Formula; Space group; System; Functional; Calculated band gap [eV]; lab value
antifluorite diberyllium carbide; -; +1.6% equibiaxial strain in (001); PBE; 0.90; -
scandium orthoniobate (ScNbO₄); C2/m; -; HSE06; 4.81; ScNbO4 (monoclinic wolframite-type, P2/c): band gap = 4.8 eV (powder, UV-vis diffuse reflectance)
Zn₂SeIBr; Imm2; -; DD-RSH-CAM with spin-orbit coupling; 3.72; -
bismuth tellurium iodide (BiTeI); -; nanosheet, isotropic in-plane strain of -1%; PBEsol; 1.57; -
wurtzite ZnO; P63mc; at 8 GPa; PBE; 0.80; ZnO (P63mc) at ambient pressure: band gap = 3.44 eV (0 K, direct)
CsCl-type ZrOs; -; -; PBEsol; 0.00; band gap = 0 eV (a metal, no gap)
MnBrCl; C2/m; -; r2SCAN+rVV10; 2.75; -
spinel MgRh2O4; Fd-3m; -; r2SCAN; 1.59; -
CsPdTlP₂; Cmcm; -; r2SCAN+rVV10; 0.77; -
cesium sodium indium chloride (Cs₂NaInCl₆); Fm3̄m; -; HSEsol; 4.58; optical gap = 4.9 eV (powder, UV-vis absorption)
Be11SiB2C4; P-4m2; -; HSE06; 1.03; -
zinc telluride (ZnTe); -; -; GW (G₀W₀@PBEsol); 2.23; band gap = 2.26 eV (cubic, 300 K)
BeGaBS₄; I4̄; -; HSEsol; 3.20; -
BPS₃; P2₁3; -; HSE06; 3.65; -
rock-salt barium monotelluride; Fm3̄m; +0.75% uniaxial strain parallel to [110]; PBE+D3(BJ); 1.55; -
K2NiPt2S4; Fmmm; -; HSE06; 1.83; -
aluminium arsenide (AlAs); -; at p = 0.5 GPa; GW (G₀W₀@PBE); 2.01; AlAs (zinc blende, F-43m) at ambient pressure: band gap = 2.15 eV (300 K, indirect)
iron dioxide (FeO₂); Ima2; -; HSE06; 1.40; -
rock-salt scandium(III) nitride; Fm3̄m; +2.25% equibiaxial strain in (001), other strain components zero; PBEsol; 0.00; unstrained ScN (Fm-3m): band gap = 0.9 eV
CsNbBr6; F-43m; -; r2SCAN+rVV10; 1.62; -
rock-salt calcium monoselenide; Fm3̄m; at p = 1 GPa; GW (G₀W₀@PBE); 3.52; CaSe (NaCl structure, Fm-3m) at ambient pressure: band gap = 3.85 eV (2 K, indirect, X-Gamma)
Ti₆GeTe₂; P6̄2m; -; PBEsol; 0.00; -
CdH2O2; P-3m1; -; GW (G₀W₀@PBE); 3.49; CdH2O2 (P-3m1): band gap = 4.45 eV (nanostructure, 40 nm, optical absorption)
Ba2ZnWO6; Fm-3m; -; an optimally tuned hybrid with spin-orbit coupling; 4.90; -
Li₂Cd₃SiSb₄; I4̄2m; start: r²SCAN; GW (G₀W₀@r2SCAN); 0.78; -
boron nitride (BN); F4̄3m; -; HSE06; 5.95; band gap = 6.4 eV (cubic)
Tl3SbTeSe2; Cm; -; HSE06; 1.05; -
Tl₂InTaS₄; I4̄2m; -; HSE06; 2.58; -
common salt (NaCl); -; -; GW (G₀W₀@PBE); 8.13; band gap = 8.6 eV (298 K)
NaHP₂O₆; R32; -; PBEsol; 1.88; -
LiScPb; F4̄3m; -; r2SCANh; 1.29; -
FeMo2; P-3m1; -; PBEsol; 0.00; -